We ran r2SCAN on Sb5AlN3P3 [P3m1] and found that its volume per atom is 25.0 Å³/atom.
We ran r²SCAN+rVV10 on Sn3Sb2Se [P2_1/c] and found that its plasma energy ħω_p is 4.33 eV, its rms electron group velocity at E_F is 6.68 ×10⁵ m/s, its interconnect figure of merit ρλ is 19.8 ×10⁻¹⁶ Ω m², its lowest plasma frequency ω_p is 4.11 eV, its max. plasma freq. is 4.71 eV and its ρ × λ (best axis) is 18.3 ×10⁻¹⁶ Ω m².
We ran r2SCAN on Ga2Al2P3Sb [C2] and found that its volume per atom is 22.3 Å³/atom.
When Sc6Sn2Sb [P-62m] is calculated with r2SCAN, the Curie temperature is 474 K, the magnetic ordering temperature in the mean-field approximation is 742 K, the paramagnetic Curie–Weiss temperature is 727 K and the bandwidth of spin-wave excitations is 790 meV.
When Li2TeBr6 [P-31m] is calculated with r²SCAN+rVV10, the formation energy from the elements is -1.00 eV atom⁻¹.
When the Y5Sn3/3C-SiC (110) interface is calculated with r²SCAN with HSE06 band edges (remark: this method failed its lab check), the electron injection barrier is 0.79 eV and the hole injection barrier is 1.43 eV.
We ran r²SCAN+U on MnSnO4 [I-4m2] (T = 600 K) and found that its phononic part of the thermal conductivity for heat flow along the crystallographic a axis is 7.1 W/(m K), its lattice contribution to the b-axis thermal conductivity is 7.1 W/(m K) and its lattice thermal conductivity along [001] is 4.8 W/(m K).
We ran r2SCAN on Hg3AsS4Br [P63mc] and found that its cell parameter a is 7.505 Å and its cell parameter along the c axis is 9.626 Å. When it is measured, a = 7.437, c = 9.347 Å (single crystal, 293 K, single-crystal X-ray diffraction).
When YMgIr [P-62m] is calculated with r2SCAN, the CIE 1976 lightness is 80, the CIELAB a* is 1, the yellowness (b*) is 0.00 and the CIE 1976 a,b chroma is 1.
When Sc2Ta3Ir5 [P2_1/m] is calculated with r2SCAN, the max. atomic moment is 0.08 μ_B, the magnetisation μ_0M is 0.01 T and the magnitude of the spin polarization at the Fermi level is 16 %.
We ran DD-RSH-CAM on interstitial Pt in Pt2SnS6 [C2/m] (remark: further charges may be stable) and found that its (+/0) thermodynamic transition level above the valence band edge is 1.14 eV and its (+/0) thermodynamic transition level below the conduction band edge is 0.86 eV.
When C12H10Li2N4O10 [P2_1/m] is calculated with r²SCAN+rVV10, the intralayer electron effective mass is 3.4 m_e, the electron density-of-states effective mass is 4.6 m_e, the N_c at 300 K is 2.5e+20 cm⁻³, the energy difference between the first and second conduction bands is 0.00 eV, the effective mass (holes) is 7.4 m_e and the in-plane hole effective mass is 8.0 m_e.
We ran r2SCAN on Li2Au [Pnma] and found that its plasma energy ħω_p is 4.88 eV, its rms electron group velocity at E_F is 6.85 ×10⁵ m/s, its interconnect figure of merit ρλ is 15.1 ×10⁻¹⁶ Ω m², its lowest plasma frequency ω_p is 4.32 eV, its max. plasma freq. is 5.67 eV and its ρ × λ (best axis) is 11.8 ×10⁻¹⁶ Ω m².
When C21H18Si [P-1] is calculated with r²SCAN+rVV10, the hole mass m_h at 19° off the b-axis is 3.7 m_e, the hole mass along an axis tilted 18° from [01−1] is 6.9 m_e and the hole mass 5° off the bc-plane normal is 30 m_e.
We ran r2SCAN on Cs8Au5H [I-4] and found that its mean Bader atomic volume of cesium is 41.8 Å3, its mean Bader atomic volume of gold is 50.2 Å3 and its mean Bader atomic volume of hydrogen is 28.1 Å3.
When InNb3O9 [P2_1] is calculated with r²SCAN+rVV10, the volume per atom is 11.9 Å³/atom.